Calculated properties

Within r²SCAN, colusite Cu<sub>13</sub>Ge<sub>3</sub>WS<sub>16</sub> is found to have a Cu 3d PDOS per atom integrated over occupied states of 9.7, a copper 3d band centre (filled states only, Fermi level at zero) of -2.28 eV, a Ge 4s PDOS per atom integrated over occupied states of 1.3, a germanium 4s band centre (filled states only, Fermi level at zero) of -10.60 eV, a Ge 4p PDOS per atom integrated over occupied states of 2.2 and a W 5d PDOS per atom integrated over occupied states of 5.0.

rhombohedral CoNi<sub>2</sub>Pd in R3m was studied in r²SCAN, where its site-resolved magnetic moment (Co) equals 2.09 Bohr magnetons and its site-resolved magnetic moment (Pd) equals 0.17 Bohr magnetons.

Within r²SCAN, monoclinic Sc<sub>2</sub>MoO<sub>5</sub> in C2/c is found to have a ρ of 4.84 g/cm3, a ΔE vs. competing phases of 108 meV/atom and a cohesive energy of 6.58 eV atom⁻¹.

monoclinic Cu<sub>4</sub>FeGe<sub>2</sub>S<sub>7</sub> in C2 was studied in r²SCAN, where its ρ equals 4.40 g/cm3, its ΔE vs. competing phases equals 0 meV/atom and its cohesive energy equals 3.93 eV atom⁻¹. As measured, it has a density of 4.35 g/cm³ (monoclinic, X-ray density).

Na3BaGe3 in P63/m was studied in r²SCAN, where its K<sub>0</sub> equals 24 GPa.

Within r2SCAN+rVV10, orthorhombic Ba<sub>2</sub>MnScSe<sub>5</sub> in Cmc2<sub>1</sub> is found to have a magnetic moment per atom of 0.4 Bohr magnetons per atom.

cubic Ta<sub>4</sub>Os<sub>2</sub>C in Fd-3m was studied in r²SCAN, where its elastic shear modulus equals 117 GPa and its Young's modulus equals 310 GPa.

Within r2SCAN+rVV10 with HSE06 band edges, cubic Rb<sub>2</sub>Se(110)/orthorhombic Ag<sub>2</sub>O<sub>3</sub>(110) is found to have a valence band offset of Rb<sub>2</sub>Se with respect to Ag<sub>2</sub>O<sub>3</sub> of 0.35 eV and a conduction band offset of Rb<sub>2</sub>Se with respect to Ag<sub>2</sub>O<sub>3</sub> of 1.28 eV.

Within r²SCAN, orthorhombic MgNiCu in Cmcm is found to have a ρ of 5.83 g/cm3, a ΔE vs. competing phases of 95 meV/atom, a cohesive energy of 3.47 eV atom⁻¹ and a total DOS at the Fermi energy of 0.40 per eV per atom.

Within HSE, tetragonal ZnGa<sub>2</sub>GeN<sub>4</sub> in I-42m (+4.5% biaxial strain in the (001) plane) is found to have a computed E<sub>gap</sub> of 2.5 eV. As measured, unstrained ZnGa2GeN4 (alloy, P63mc) has a band gap of 3.02 eV.

The (001) surface of orthorhombic FeSb<sub>2</sub> in Pnnm (7.8 Å film) was studied in DFT-LDA (remark: doubtful), where its computed E<sub>gap</sub> equals 0.0 eV. Experimentally, bulk FeSb2 (marcasite, orthorhombic Pnnm) has a band gap of 0.03 eV (single crystal, four-probe resistivity).

RhPdCuAl in F-43m (+3% biaxial strain in the (111) plane) was studied in GGA-PBEsol, where its lowest Γ-point phonon frequency excluding acoustic modes (imaginary reported as negative) equals 153.4 cm-1.

monoclinic Nb<sub>2</sub>Se(100) on fergusonite GdNbO<sub>4</sub>(110) was studied in r2SCAN+rVV10, where its closest atomic contact across the interface equals 2.16 Å and its interfacial dipole energy equals 1.46 eV.

Within r²SCAN, rhombohedral Pt<sub>3</sub>AuSn<sub>6</sub> in R-3m is found to have a real permittivity ε′ at 633 nm of -1.8 and an ε<sub>2</sub> at 633 nm of 23.

Electrons as charge carriers in monoclinic K<sub>3</sub>CaHP<sub>2</sub>O<sub>8</sub> in C2/m was studied in HSE06 + SOC, where its largest ratio of power factor to scattering time at 300 K equals 3.0 ×10¹⁰ W/(m K² s), its largest ratio of power factor to scattering time at 600 K equals 8.3 ×10¹⁰ W/(m K² s) and its largest ratio of power factor to scattering time at 900 K equals 15 ×10¹⁰ W/(m K² s).

tetragonal BeCdSn<sub>2</sub>P<sub>4</sub> in I-4 was studied in GGA-PBEsol, where its elastic stiffness constant C<sub>13</sub> equals 53.99 GPa, its elastic stiffness constant C<sub>33</sub> equals 110.0 GPa, its elastic stiffness constant C<sub>44</sub> equals 50.33 GPa, its Hill-averaged Poisson ratio equals 0.271, its speed of sound (longitudinal, polycrystalline) equals 5.214 km/s and its aggregate shear-wave velocity V<sub>S</sub> equals 2.924 km/s.

Within HSE, orthorhombic PbIn<sub>2</sub>O<sub>5</sub> in Cmcm is found to have a computed minimum vertical gap between the valence and conduction bands of 1.74 eV and a computed E<sub>g</sub> (with SOC) of 1.58 eV.

Within r2SCAN + SOC, Sr2HfSnO6 in P21/c is found to have a hole-band spin splitting of 0.00 meV, a linear spin-splitting coefficient for holes of 0.00 eV Å, a CB spin splitting of 0.00 meV and a spin-splitting coefficient α for conduction electrons of 0.00 eV Å.

monoclinic ordered K<sub>0.5</sub>NaRb<sub>0.5</sub>AgBi in Pm was studied in r²SCAN, where its atomic volume equals 33 Å³ per atom.

Within r²SCAN, Mg2SnZnO4 in P2/m (at 16 GPa) (remark: doubtful: the gap is so narrow that the bands may be inverted) is found to have a conduction-band effective mass of 0.39 m₀.

Hg3SiSe2F6 in P-3m1 was studied in r2SCAN+rVV10, where its computed E<sub>gap</sub> equals 3.0 eV.

cubic Sc<sub>2</sub>AgIn in Fm-3m was studied in BEEF-vdW, where its formation energy from the elements equals -0.3 eV atom⁻¹.

Free holes in monoclinic ZrTi<sub>2</sub>Ni<sub>2</sub>Pd<sub>2</sub>As<sub>4</sub> in Pm was studied in HSE06 + SOC, where its largest ratio of power factor to scattering time at 300 K equals 4.4 ×10¹⁰ W/(m K² s), its largest ratio of power factor to scattering time at 600 K equals 6.5 ×10¹⁰ W/(m K² s) and its largest ratio of power factor to scattering time at 900 K equals 5.4 ×10¹⁰ W/(m K² s).

Within HSE, tetragonal ZnGa<sub>2</sub>GeP<sub>4</sub> in I-42m is found to have a computed minimum vertical gap between the valence and conduction bands of 2.14 eV and a computed E<sub>g</sub> (with SOC) of 2.02 eV.